DFT results

compound  symmetry  case  theory  remark  calculated band gap [eV]  experiment
Ca2BiInO6  R3  -  DFT (r2SCAN)  -  1.74  -
Sc₄RuAg₃ intermetallic  P4/mmm  -  hybrid DFT (HSE06)  -  0.00  -
Zr₆Ge₂Al  P-62m  -  DFT (r2SCAN)  -  0.00  -
cesium silver indium chloride double perovskite  -  -  hybrid DFT (HSE06)  -  2.42  -
In₄PAsSb₂  Pmm2  (001) plane strained biaxially by +1%  HSE03  -  0.17  -
magnesium titanium palladium antimonide MgTiPd₂Sb₂  I-42d  -  hybrid DFT (HSE06)  -  0.65  -
Ca₆AsP₂N  P2₁/c  -  hybrid DFT (HSE06)  -  1.84  -
Ta₆NiAl intermetallic  Pm-3  -  r2SCAN+rVV10  -  0.00  -
Sr₂Pd₄As₃P  P-4m2  -  DFT (r2SCAN)  -  0.00  -
sodium platinum arsenide Na₂PtAs₂  Cmcm  -  r2SCAN+rVV10  -  0.00  -
Cs4USe5  I4  -  hybrid DFT (HSE06)  -  1.76  -
NaTl2GaI4  P2/m  -  hybrid DFT (HSE06)  -  2.19  -
TlAlPSb  Pmm2  -  hybrid DFT (HSE06)  -  0.30  -
Ba₃Ge₂B₆O₁₆  P-1  -  DFT (r2SCAN)  -  5.08  -
barium bismuth ruthenium oxide Ba₃Bi₂RuO₉  P-3c1  -  hybrid DFT (HSE06)  -  0.00  -
lithium uranium zirconium sulfide Li₂U₂ZrS₆  C2/m  -  hybrid DFT (HSE06)  -  0.18  -
lithium titanium chloride Li₂TiCl₆  R-3  at the lattice parameters of Li₂HfCl₆  HSE06+D3  -  3.62  -
KLi2LaCl6  R3  -  hybrid DFT (HSE06)  -  6.36  -
barium calcium bismuth hydride BaCaBiH  P-6m2  -  hybrid DFT (HSE06)  -  1.08  -
SnGeSe2  Pmn21  -  r2SCAN+rVV10  -  0.77  -
Fe5Pd6Au  Immm  -  DFT (r2SCAN)  -  0.00  -
Y2MgAg  Fm-3m  -  DFT (r2SCAN)  -  0.00  -
barium yttrium nitride Ba₃YN₃  Cm  -  DFT (r2SCAN)  -  0.00  -
Ca₂Pd₅Zn₅ intermetallic  Pmmm  -  DFT (r2SCAN)  -  0.00  -
RbCl₂F₇  P-1  -  hybrid DFT (HSE06)  -  4.84  -
silver zinc gallium telluride AgZnGaTe₃  Cm  -  G0W0 with spin-orbit coupling  -  0.98  -
SrP2S6  C2/c  -  hybrid DFT (HSE06)  -  3.02  -
titanium ditelluride  R-3m  -  hybrid DFT (HSE06)  -  0.00  TiTe2 (P-3m1): band gap = 0 eV (metallic, no gap)
ZrTaGa4  C2/m  -  DFT (r2SCAN)  -  0.00  -
Ti2Se3  C2/m  -  hybrid DFT (HSE06)  -  0.59  -
rubidium copper zirconium telluride RbCuZrTe₃  Cmcm  -  hybrid DFT (HSE06)  without spin-orbit coupling  0.24  -
SiGe₃O₈  P2  -  DD-RSH-CAM  -  6.40  -